First-principles data

| formula | symmetry | case | functional | remark | result | lab value |
|---|---|---|---|---|---|---|
| ScCu3Zn6 | P21/c | - | DFT (r2SCAN) | - | E_above_hull 56 meV atom⁻¹; cohesive energy (E_coh) 2.62 eV/atom; electronic DOS g(EF) 0.34 per eV per atom; unrenormalised electronic heat capacity coefficient 8.1 mJ/(mol K²); mass density 7.26 g/cm³ | - |
| Cu7In3 with Pd on 6 of 28 Cu sites | - | - | DFT (r2SCAN) | - | volume change on formation from the elements -9.39 %; formation energy (E_form) -0.172 eV/atom; formation energy relative to competing phases 0.052 eV/atom | - |
| AlCrGeO6 | P42nm | - | r2SCAN+U | - | E_above_hull 76 meV atom⁻¹; electronic DOS g(EF) 0.08 per eV per atom; unrenormalised electronic heat capacity coefficient 1.71 mJ/(mol K²); mass density 4.99 g/cm³ | - |
| Bi6CoO8(SO4)2 | C2 | - | r2SCAN+U | - | vib. entropy (50 K) 90 J/(mol K); vib. entropy (100 K) 228 J/(mol K); vib. entropy (200 K) 450 J/(mol K); vib. entropy (298 K) 625 J/(mol K); vib. entropy (600 K) 990 J/(mol K); vib. entropy (1000 K) 1290 J/(mol K) | - |
| titanium iridium aluminum nitride (Ti3IrAl2N) | Fd-3m | - | DFT (r2SCAN) | - | E_above_hull 0.0 meV atom⁻¹; cohesive energy (E_coh) 5.93 eV/atom; electronic DOS g(EF) 0.47 per eV per atom; unrenormalised electronic heat capacity coefficient 7.77 mJ/(mol K²); mass density 7.10 g/cm³; spin-orbit-corrected formation energy per atom -1.190 eV/atom | - |
| Cu2ZnGa | Fm-3m | - | DFT (r2SCAN) | - | E_above_hull 39 meV atom⁻¹; cohesive energy (E_coh) 3.11 eV/atom; electronic DOS g(EF) 0.18 per eV per atom; unrenormalised electronic heat capacity coefficient 1.68 mJ/(mol K²); mass density 8.55 g/cm³ | - |
| Ca8Pt7CF48 | R-3 | - | r2SCAN, harmonic, at constant volume | - | lattice specific heat at 298 K in the harmonic approximation (r2SCAN) 1306 J/(mol K) | - |
| rock-salt RbI | Fm-3m | - | DFT (PBEsol) | - | mean linear thermal expansivity at 300 K 41.92 ×10⁻⁶ K⁻¹; Grüneisen γ(300 K) 1.645; molar heat capacity at constant pressure and 300 K 52.62 J/(mol K); third-law entropy at 298.15 K 118.24 J/(mol K) | linear thermal expansion coefficient = 39 10⁻⁶/K (rocksalt, 293 K), Grüneisen parameter = 1.511 (rock salt, single crystal, 298 K), heat capacity = 52.3 J/(mol K) (298 K), standard entropy = 118 J/(mol K) (cubic, 298 K) |
| quadruple perovskite LaMn7O12 | C2/m | - | r2SCAN+U | - | E_above_hull 7 meV atom⁻¹; electronic DOS g(EF) 0.14 per eV per atom; unrenormalised electronic heat capacity coefficient 6.4 mJ/(mol K²); mass density 5.65 g/cm³ | - |
| hafnium cobalt boride (HfCo3B) | Pm-3m | - | DFT (r2SCAN) | - | E_above_hull 120 meV atom⁻¹; cohesive energy (E_coh) 5.65 eV/atom; electronic DOS g(EF) 0.25 per eV per atom; unrenormalised electronic heat capacity coefficient 3.00 mJ/(mol K²); mass density 10.73 g/cm³; spin-orbit-corrected formation energy per atom -0.306 eV/atom | - |
| YNi3Al2 | P6/mmm | - | DFT (r2SCAN) | - | E_above_hull 13 meV atom⁻¹; cohesive energy (E_coh) 4.81 eV/atom; electronic DOS g(EF) 0.46 per eV per atom; unrenormalised electronic heat capacity coefficient 6.54 mJ/(mol K²); mass density 6.02 g/cm³ | - |
| Ti-Au compound TiAu2 | I4/mmm | uniaxial strain ∥ [100]: +2.4%, transverse dimensions constant | PBEsol+DMFT | - | γ 8.172 mJ/(mol K²) | - |
| ZrTi3C2Se2 | P3m1 | - | DFT (r2SCAN) | - | E_above_hull 22 meV atom⁻¹; cohesive energy (E_coh) 6.24 eV/atom; electronic DOS g(EF) 0.23 per eV per atom; unrenormalised electronic heat capacity coefficient 4.32 mJ/(mol K²); mass density 6.09 g/cm³ | - |
| Fe-Ni compound Fe2Ni | Immm | - | PBEsol+DMFT | - | γ 37.56 mJ/(mol K²) | - |
| Cs2K2TeO5 | P42/mnm | - | DFT (r2SCAN) | - | CV at 50 K 77 J/(mol K); CV at 100 K 133 J/(mol K); CV at 200 K 186 J/(mol K); CV at 298 K 212 J/(mol K); CV at 600 K 238 J/(mol K); CV at 1000 K 245 J/(mol K) | - |
| Mg-Rh-Bi compound Mg8RhBi2 | C2/m | - | DFT (r2SCAN) | - | E_above_hull 111 meV atom⁻¹; cohesive energy (E_coh) 2.33 eV/atom; electronic DOS g(EF) 0.29 per eV per atom; unrenormalised electronic heat capacity coefficient 7.5 mJ/(mol K²); mass density 4.69 g/cm³; spin-orbit-corrected formation energy per atom -0.161 eV/atom | - |
| Zr-Ti-Ga compound ZrTi2Ga4 | I4/mmm | - | DFT (r2SCAN) | - | vib. entropy (50 K) 18.2 J/(mol K); vib. entropy (100 K) 68.6 J/(mol K); vib. entropy (200 K) 158.2 J/(mol K); vib. entropy (298 K) 221.2 J/(mol K); vib. entropy (600 K) 338.8 J/(mol K); vib. entropy (1000 K) 427.0 J/(mol K) | - |
| Ru-Au-Zn compound RuAuZn2 | P4/mmm | - | DFT (r2SCAN) | - | E_above_hull 67 meV atom⁻¹; cohesive energy (E_coh) 3.27 eV/atom; electronic DOS g(EF) 0.56 per eV per atom; unrenormalised electronic heat capacity coefficient 5.32 mJ/(mol K²); mass density 12.36 g/cm³; spin-orbit-corrected formation energy per atom -0.113 eV/atom | - |
| Sr4Mg4Co3Sn(PO4)8 | P1 | - | a learned potential, harmonic, on a structure that the potential relaxed and DFT didn't | - | upper-to-lower edge frequency ratio of the lowest phonon band gap (machine-learning potential, 1 if no gap) 1.02; vibrational zero-point energy calculated with a machine learning force field 85.7 meV atom⁻¹; MLIP vibrational entropy S_vib at 298 K 931 J/(mol K) | - |
| Ta-Mn-Ga compound Ta6MnGa | Pm-3 | - | DFT (r2SCAN) | - | E_above_hull 56 meV atom⁻¹; cohesive energy (E_coh) 6.82 eV/atom; electronic DOS g(EF) 0.64 per eV per atom; unrenormalised electronic heat capacity coefficient 12.16 mJ/(mol K²); mass density 14.74 g/cm³; spin-orbit-corrected formation energy per atom -0.096 eV/atom | - |
| MgRh2Zn | Fm-3m | - | PBEsol+DMFT | - | γ 5.092 mJ/(mol K²) | - |
| Ni-Al compound Ni4Al | I4/m | - | PBEsol+DMFT | - | γ 17.180 mJ/(mol K²) | - |
| Zn-Al compound ZnAl3 | Pm-3m | - | DFT (r2SCAN) | - | E_above_hull 41 meV atom⁻¹; cohesive energy (E_coh) 3.02 eV/atom; electronic DOS g(EF) 0.35 per eV per atom; unrenormalised electronic heat capacity coefficient 3.28 mJ/(mol K²); mass density 3.87 g/cm³ | - |
| Nb-Mn-Ga compound NbMn2Ga | Fm-3m | constrained to the MoMn2Ga lattice | PBEsol+DMFT | - | γ 53.44 mJ/(mol K²) | - |
| LaRuRhGa2 | I-4m2 | - | DFT (r2SCAN) | - | E_above_hull 0.0 meV atom⁻¹; cohesive energy (E_coh) 4.99 eV/atom; electronic DOS g(EF) 0.33 per eV per atom; unrenormalised electronic heat capacity coefficient 3.90 mJ/(mol K²); mass density 8.52 g/cm³ | - |
| zirconium titanium molybdenum carbide (Zr3TiMoC4) | Cm | - | PBEsol+DMFT | doubtful: differences from other cells or methods may come from unequal k-meshes, smearings or other settings | γ 9.963 mJ/(mol K²) | - |
| Cr-Rh compound CrRh2 | P63/mmc | - | PBEsol+DMFT | - | γ 6.861 mJ/(mol K²) | - |
| strontium vanadium oxide (SrV2O6) | Pnma | - | DFT (r2SCAN) | - | mean atomic volume Vat (T = 300 K) 12.65 Å³ per atom; density at 300 K 4.16 g/cm³; B_static 78 GPa; bulk modulus B at 0 K 74 GPa; bulk modulus B at 300 K 71 GPa; heat capacity at constant pressure (T = 300 K) 168.3 J/(mol K) | volume = 12.49 Å³/atom (diffraction) |
| Y-Fe-In compound YFe4In | F-43m | - | DFT (r2SCAN) | - | E_above_hull 180 meV atom⁻¹; cohesive energy (E_coh) 4.22 eV/atom; electronic DOS g(EF) 0.45 per eV per atom; unrenormalised electronic heat capacity coefficient 6.42 mJ/(mol K²); mass density 7.43 g/cm³ | - |
| Ni8Rh2Sn | C2/m | - | DFT (r2SCAN) | - | E_above_hull 91 meV atom⁻¹; cohesive energy (E_coh) 4.68 eV/atom; electronic DOS g(EF) 1.08 per eV per atom; unrenormalised electronic heat capacity coefficient 27.8 mJ/(mol K²); mass density 10.01 g/cm³; spin-orbit-corrected formation energy per atom -0.013 eV/atom | - |
| calcium tantalum nitride (Ca4TaN4) | P-1 | - | DFT (r2SCAN) | - | CV at 50 K 27.9 J/(mol K); CV at 100 K 83.7 J/(mol K); CV at 200 K 152.1 J/(mol K); CV at 298 K 182.7 J/(mol K); CV at 600 K 211.5 J/(mol K); CV at 1000 K 219.6 J/(mol K) | - |
| Ca-Pd-Ga compound Ca2PdGa3 | Cm | - | r2SCAN, harmonic, at constant volume | - | lattice specific heat at 298 K in the harmonic approximation (r2SCAN) 143.4 J/(mol K) | - |